NaTiSe2 (space group R-3m) by r2SCAN → mass per unit volume 4.48 g/cc, formation energy with respect to competing phases -35 meV/atom, crystal binding energy relative to isolated atoms 4.10 eV/atom, total DOS at the Fermi energy 0.29 per eV per atom
WSeTe, two-dimensional crystal by HSE06 → valence band maximum below the vacuum level 5.17 eV
Rb2CuRhF6 (space group Fm-3m) by r2SCAN+rVV10 → mass per unit volume 5.32 g/cc, crystal binding energy relative to isolated atoms 4.01 eV/atom
CoFe (space group P21/m) by PBEsol → electronic density of states near the Fermi level (within about 0.2 eV) 0.916 states/eV per atom, average Fermi velocity 3.106 10⁵ m/s, spin polarization near the Fermi level -65.00 %, maximum site-projected spin moment 2.523 μ_B; vs experiment: Fe0.5Co0.5 (alloy): ordered moment 2.9 μB (for Fe, neutron diffraction)
RbCuPdSe5 (space group P21/m) by r2SCAN → mass per unit volume 5.21 g/cc, formation energy with respect to competing phases -15 meV/atom, crystal binding energy relative to isolated atoms 3.18 eV/atom
LuSF (space group P63/mmc) by PBE → cell volume per atom 19.0 Å³ per atom; vs experiment: LuSF (R-3m): volume 18.72 Å³/atom (diffraction)
chromium(II) fluoride (space group P21/c), element: Cr by r2SCAN+U+V (U and V by linear response) → highest r2SCAN+U+V on-site magnetic moment 3.15 μ_B
PbS (space group I41/amd) by HSE06 → theoretical smallest valence-to-conduction band separation at the same k-point 1.79 eV; vs experiment: PbS (rocksalt, Fm-3m): smallest direct gap 0.41 eV (300 K, direct)